| Compound | Space group | Case | Theory | Remark | Theoretical bandgap [eV] | measured |
|---|---|---|---|---|---|---|
| GaNZr₂ | R3̄m, rhombohedral | - | DFT (LDA) | - | 0.0 | - |
| zircon dysprosium vanadate | - | - | DFT-HSE06 | 4f levels left out | 4.5 | band gap = 3.72 eV (powder, diffuse reflectance) |
| BeBr₂·H₂O | Cmc2₁, orthorhombic | - | DFT-HSE06 | - | 5.6 | - |
| Cd3Zn3Se2Te4 | Cm | - | GW (G₀W₀@r2SCAN) | - | 1.4 | - |
| BeCdGe2As4 | I-4 | on the lattice of BeCdSi2As4 | DFT-r2SCAN | - | 0.7 | - |
| Hf₃O₈Sn | P1, triclinic | - | DFT-HSE06 | - | 5.3 | - |
| TiMoN2 | P63/mmc | - | DFT-PBEsol | - | 0.0 | - |
| NiNb2O6 | P321 | - | DFT-HSE06 | - | 3.8 | NiNb2O6 (columbite-type orthorhombic, Pbcn): band gap = 2.2 eV |
| Au₃NbSSe₂Te | Cm, monoclinic | - | WC | - | 0.5 | - |
| HfZrTi2Se2Te6 | Pm | - | vdW-DF | - | 0.0 | - |
| Cs2NbCl4F2 | C2/m | - | DFT-HSE06 | - | 2.6 | - |
| BCuF₅ | C2/c, monoclinic | - | DFT-HSE06 | - | 5.1 | - |
| CaSi₂Zn₂ | I4/mmm, tetragonal | - | DFT-HSE06 | - | 0.0 | - |
| Cl₆ErMgNa | P3̄1c, trigonal | - | DFT-HSE06 | 4f levels left out | 6.6 | - |
| F₆Tl₂Zr | P4₂/mnm, tetragonal | - | DFT-HSE06 | - | 5.8 | - |
| Mn₄NiO₈ | C2/m, monoclinic | - | DFT-HSE06 | - | 2.7 | - |
| Al₆Co₅ | Immm, orthorhombic | -0.8% uniaxial strain parallel to [100] | DFT-r2SCAN | - | 0.0 | - |
| Ni₁₄SnTi | P4/mmm, tetragonal | - | DFT-r2SCAN | - | 0.0 | - |
| Sr2Ag2PBi | P3m1 | - | DFT-HSE06 | - | 0.0 | - |
| Ge3SeS5 | R3 | - | HSE06+D3(BJ) | - | 1.2 | - |
| Na₃NpPb₂Se₆ | C2/m, monoclinic | - | DFT-HSE06 | - | 0.0 | - |
| Cu₂Sn₃ | - | (0001) thin film, ~8 Å thick, outermost Cu replaced by Au | DFT-HSE06 | - | 0.0 | - |
| F₆Hg₃MoSe₂ | P1̄, triclinic | - | DFT-HSE06 | - | 1.7 | - |
| BaLaN₃Nb₂O₃ | R3, rhombohedral | - | DFT-HSE06 | - | 2.0 | - |